Simulation summary

When SiC (3C, F-43m) is measured, the surface electron affinity is 3.8 eV. r2SCAN meta-GGA gives the (100) zincblende silicon carbide surface (top layer Si, then C, from the bulk band edges) a conduction band minimum below the vacuum level of 4.9 eV.

r2SCAN+rVV10 gives the (010) monoclinic MgPb3S3Se surface (space group Cm, No. 8) (6.1 Å film) a conduction band minimum below the vacuum level of 4.0 eV.

HSE06 hybrid DFT predicts that the (11-23) huntite C4CaMg3O12 surface (top layer O, then 2 O, O and Ca, from the bulk band edges) has a conduction band minimum below the vacuum level of 0.9 eV.

r2SCAN meta-GGA gives the (100) surface of Cd4OS3 (space group Pmn21) (ending in Cd over 2 S, from the bulk band edges) a conduction band minimum below the vacuum level of 5.4 eV.

HSE06 hybrid DFT predicts that the (10-1) surface of BS2 (space group P21/c) (ending in S (out of BS) over 2 S, B (out of BS), S, B, B, S and BS, from the bulk band edges) has a conduction band minimum below the vacuum level of 3.2 eV.

Experiment gives SnO (P4/nmm) a surface electron affinity of 3.8 eV (printed film about 4 nm thick, UPS). r2SCAN+rVV10 predicts that the (111) surface plane of orthorhombic SnO (tin monoxide) (space group Cmce, No. 64) (top layer SnO, then O, from the bulk band edges) has a conduction band minimum below the vacuum level of 3.4 eV.

r2SCAN+rVV10 gives the (101) surface of BeSnSb2 (space group I-42d) (ending in half a plane of Sb over Be, from the bulk band edges) a conduction band minimum below the vacuum level of 4.1 eV.

WC gives the (11-20) trigonal INaO6Pd surface (space group P312, No. 149) (10.3 Å film) a conduction band minimum below the vacuum level of 6.2 eV.

r2SCAN meta-GGA predicts that the (010) surface plane of matsubaraite (O22Si4Sr4Ti5) (space group C2/m, No. 12) (top layer half a plane of Ti2O12, then Sr4Ti3Si4O10, from the bulk band edges) has a conduction band minimum below the vacuum level of 4.9 eV.

HSE06 hybrid DFT predicts that the (01-120) rhombohedral Cd4MgSe5 surface (space group R3m, No. 160) (top layer Cd4MgSe5, then Cd4MgSe5, from the bulk band edges) has a conduction band minimum below the vacuum level of 4.5 eV.

r2SCAN+U gives the (001) perovskite yttrium chromite surface (top layer 2 O, then O, from the bulk band edges) a conduction band minimum below the vacuum level of 2.2 eV.

HSE06 hybrid DFT predicts that the (100) triclinic C10H8CoN8O2 surface (space group P-1, No. 2) (top layer N, then N and 2 C, from the bulk band edges) has a conduction band minimum below the vacuum level of 4.4 eV.

HSE06 hybrid DFT gives the (130) surface of BaCuScSeS2 (space group Cmcm) (ending in Cu over Ba, from the bulk band edges) a conduction band minimum below the vacuum level of 2.6 eV.

HSE06 hybrid DFT predicts that the (112) surface plane of orthorhombic ZnSO4 (zinc sulfate) (space group Cmcm, No. 63) (top layer O, then O, from the bulk band edges) has a conduction band minimum below the vacuum level of 3.5 eV.

HSE06 hybrid DFT predicts that the (01-11) trigonal Ba5O14V5 surface (space group P-3m1, No. 164) (top layer Ba, then O, from the bulk band edges) has a conduction band minimum below the vacuum level of 1.5 eV.

HSE06 hybrid DFT gives the (311) half-Heusler AuScSn surface (space group F-43m, No. 216) (top layer half a plane of Au, then Sc, from the bulk band edges) a conduction band minimum below the vacuum level of 3.1 eV.

HSE06 hybrid DFT predicts that the (100) surface of In4AsP3 (space group P-43m) (ending in half a plane of P over 2 In, from the bulk band edges) has a conduction band minimum below the vacuum level of 4.4 eV.

HSE06 hybrid DFT predicts that the (10-1) surface of BiSb3S6 (space group P21/m) (ending in Sb over S and S, from the bulk band edges) has a conduction band minimum below the vacuum level of 3.9 eV.

PBEsol+D3(BJ) predicts that the (110) tetragonal BaS4Sr3 surface (space group P4/mmm, No. 123) (6.1 Å film) has a conduction band minimum below the vacuum level of 1.5 eV.

r2SCAN+rVV10 gives the (100) surface of orthorhombic GeS2 (space group Fdd2) (ending in half a plane of Ge over S, from the bulk band edges) a conduction band minimum below the vacuum level of 4.0 eV.

r2SCAN meta-GGA predicts that the (10-10) trigonal MnS14Si2Y6 surface (space group P3, No. 143) (top layer S, then S and Y, from the bulk band edges) has a conduction band minimum below the vacuum level of 3.9 eV.

r2SCAN meta-GGA gives the (100) tetragonal AgF4Na surface (space group I4/mcm, No. 140) (top layer 2 F, then NaAg, from the bulk band edges) a conduction band minimum below the vacuum level of 7.2 eV.

HSE06 hybrid DFT gives the (110) monoclinic AgAlSTe surface (space group Cc, No. 9) (top layer Ag, then Te, from the bulk band edges) a conduction band minimum below the vacuum level of 3.4 eV.

r2SCAN+D4 predicts that an isolated sheet of rhombohedral ClH2La (space group R-3m, No. 166) (2 layers) has a conduction band minimum below the vacuum level of 3.9 eV.

HSE06 hybrid DFT gives the (11-1) monoclinic AgAlSeTe surface (space group Cc, No. 9) (top layer Te, then Al, from the bulk band edges) a conduction band minimum below the vacuum level of 3.9 eV.

Experimentally, GeSe (Pnma) has a surface electron affinity of 4.27 eV (ionisation energy less the band gap). optB88-vdW gives the (010) surface plane of orthorhombic GeSe (germanium selenide) (space group Imm2, No. 44) (15.8 Å film) a conduction band minimum below the vacuum level of 4.6 eV.

r2SCAN meta-GGA gives the (0001) rhombohedral La6MoO12 surface (space group R-3, No. 148) (top layer 3 O, then 3 O and 3 La, from the bulk band edges) a conduction band minimum below the vacuum level of 2.9 eV.

r2SCAN meta-GGA gives the (100) surface of Ba2Nb2O7 (space group Cmc21) (ending in Ba2Nb2O7 over Ba2Nb2O7, from the bulk band edges) a conduction band minimum below the vacuum level of 2.2 eV.

HSE06 hybrid DFT predicts that the (001) surface of Cd2GeSiP4 (space group I-4) (ending in half a plane of P over CdGe, from the bulk band edges) has a conduction band minimum below the vacuum level of 3.8 eV.

GGA-PBEsol gives the (010) surface of Hg3STe2 (space group Cmc21) (11.5 Å film) a conduction band minimum below the vacuum level of 4.6 eV.

r2SCAN+U predicts that the (001) triclinic AsBiMnO5 surface (space group P-1, No. 2) (top layer O, then As, from the bulk band edges) has a conduction band minimum below the vacuum level of 4.0 eV.

r2SCAN+rVV10 predicts that the (10-14) rhombohedral GdNaSe2 surface (space group R-3m, No. 166) (top layer GdNaSe2, then GdNaSe2, from the bulk band edges) has a conduction band minimum below the vacuum level of 3.1 eV.